Simulation summary

C5H8N4O (P21/c) / r²SCAN+rVV10 / volume per atom 9.2 Å3/atom; vs experiment: volume 9.65 Å³/atom (123 K, diffraction)
HgAl4Sb4Te (R3m) / GGA-PBEsol / a 4.397 Å / unit-cell edge length c 54.19 Å / mass density 5.069 g/cm³ / mean nearest-neighbor separation 2.671 Å
SrBiF7 (P21/m), electrons / r²SCAN+SOC / highest power factor normalised by the relaxation time at 300 K 3.7 ×10¹⁰ W/(m K² s) / highest power factor normalised by the relaxation time at 600 K 9.2 ×10¹⁰ W/(m K² s) / highest power factor normalised by the relaxation time at 900 K 13 ×10¹⁰ W/(m K² s)
MgV2Rh9 (P4/mmm) / r²SCAN / electric field gradient V_zz at Mg 0.45 ×10²¹ V/m² / magnesium electric field gradient (EFG) asymmetry parameter 0.00 / unsigned quadrupole coupling constant (QCC) of Mg 2.16 MHz / highest-frequency Mg NQR line 0.649 MHz / electric field gradient V_zz at V 0.24 ×10²¹ V/m² / vanadium electric field gradient (EFG) asymmetry parameter 0.00
La2Ru2In3 (P-1) / r²SCAN / DOS(E_F) 0.33 per eV per atom
La4N2SeS2 (C2/m) / r²SCAN+rVV10 / elastic stiffness C44 24.7 GPa / elastic stiffness C55 34.4 GPa / elastic stiffness C66 35.7 GPa / elastic stiffness C15 -8.4 GPa / elastic stiffness C25 -1.8 GPa / elastic stiffness C35 10.2 GPa
SrEu2NpO6 (C2/m), 151Eu Mössbauer resonance / r²SCAN / Eu isomer shift relative to EuF3 -6.3 mm/s
Nb4AlC3 MAX phase, at 600 kelvin / r²SCAN (remark: metallic, and in good metals electrons carry most of the heat; by r2SCAN, their part is 17 W/(m K) at 300 K; the lattice part leaves out scattering by electrons, so may be too high) / lattice thermal conductivity along the a axis 27 W/mK / κ_L,b 27 W/mK / phonon thermal conductivity parallel to c 8.1 W/mK